DFT results

Task: estimate the DFT (r2SCAN) result for G-phase Sc6Co16Si7.
Answer: G 96.0 GPa, Young's modulus E 240 GPa, negative ratio of transverse to axial strain 0.25, density 6.38 g cm⁻³, incompressibility K 161 GPa and A^U 0.06

Task: estimate the DFT-PBEsol result for a neutral C interstitial defect (C_i) in tetragonal Au9Ag2Sn in P4/mmm, tetragonal (24-atom host supercell).
Answer: mean density of states in a window of roughly ±0.4 eV centred on EF 0.320 states/eV per atom

Task: estimate the HSE06+D3(BJ) result for triclinic C4H12F4O2S2Sn2 in P-1, triclinic (pressurized to 6 GPa).
Answer: computed smallest valence-to-conduction band gap at the same k-point 5.162 eV

Q: What does DFT (r2SCAN) give for rhombohedral Ca3Pt7Si2 in R-3m, rhombohedral?
A: The N(EF) is 0.33 per eV per atom.

Q: What does DFT (r2SCAN) give for tetragonal BaSr2CaCu in P4/mmm, tetragonal?
A: The highest Cu NQR frequency is 0.486 MHz.

Q: What does hybrid DFT (HSE06) give for rhombohedral ordered In0.6Al0.4P in R3m, rhombohedral (ε_biax = -3% in the (11-20) plane)?
A: The computed smallest valence-to-conduction band gap at the same k-point is 2.075 eV.
In experiments on In0.6Al0.4P (alloy, P63mc), the band gap is 2.23 eV (nanostructure, 300 K, photoluminescence).

Q: What does r2SCAN+rVV10 shifted to the HSE06 gap give for C3H8ClNO4 in P21/c?
A: The refractive index at 589 nm in a direction 33° from the a axis is 1.57, the principal index of refraction at λ = 589 nm with vibration direction 22° from c is 1.60 and the refractive index n along [010] at λ = 589 nm is 1.60.

Q: What does r2SCAN+rVV10 give for tetragonal ordered NiTe0.5S0.5 in P4/nmm, tetragonal?
A: The heat of formation is -0.3 eV/atom.

Task: estimate the DFT-PBEsol result for MnZnSi in P4/nmm (remark: not the ground state).
Answer: mean density of states in a window of roughly ±0.2 eV centred on EF 0.470 states/eV per atom, near-EF spin polarization -1.06 %, arithmetic mean of the Voigt and Reuss shear moduli 52.74 GPa, modulus of elasticity (Hill average) 140.6 GPa, elastic stiffness coefficient c11 206.5 GPa and elastic stiffness coefficient c12 116.8 GPa

Task: estimate the DFT (r2SCAN) result for cubic Ag2PdSn in F-43m, cubic.
Answer: second-order elastic constant C11 116 GPa, second-order elastic constant C12 113 GPa and second-order elastic constant C44 53.1 GPa

Q: What does r2SCAN+rVV10 give for orthorhombic CoNb2Mo2S8 in Imm2, orthorhombic?
A: The highest magnetic moment on any atom is 2.25 μ_B, the μ_0M_s is 0.00 T and the energy gain of the FM state over the most stable alternative spin configuration is -29.1 meV per magnetic atom.

Q: What does DFT (r2SCAN) give for monoclinic GaCr5S8 in Cm, monoclinic?
A: The me* is 2.10 m0.

Task: estimate the DFT (r2SCAN) result for AlB2-type HfB2 in P6/mmm, hexagonal (remark: metallic, and in good metals electrons carry most of the heat).
Answer: electronic thermal conductivity κe at room temperature estimated using the Wiedemann-Franz law 140 W/mK, K/μ 1.02, speed of sound (longitudinal) 7.27 km/s, S-wave velocity VS 4.74 km/s, average acoustic velocity 5.20 km/s, Debye temperature (ΘD) 721 K and minimum lattice contribution to the thermal conductivity 2.0 W/mK
In experiments on HfB2 (P6/mmm), the Debye temperature is 550 K.

Q: What does r2SCAN+U give for SrAgCrF6 in P21/c?
A: The average Ag Bader charge is 0.80 e, the average Sr Bader charge is 1.76 e, the average Cr Bader charge is 2.05 e and the average F Bader charge is -0.77 e.

Task: estimate the DFT (r2SCAN) result for rhombohedral SrPtCuZn in R3m, rhombohedral (uniaxially strained by +1.6% along [1-100]).
Answer: wavenumber of the lowest-lying optical phonon at the Brillouin zone centre (negative if imaginary) 66.29 cm⁻¹

Task: estimate the r2SCAN+rVV10 result for rhombohedral Ni5Zn3GaAs in R3m, rhombohedral.
Answer: V/N 12 Å³ per atom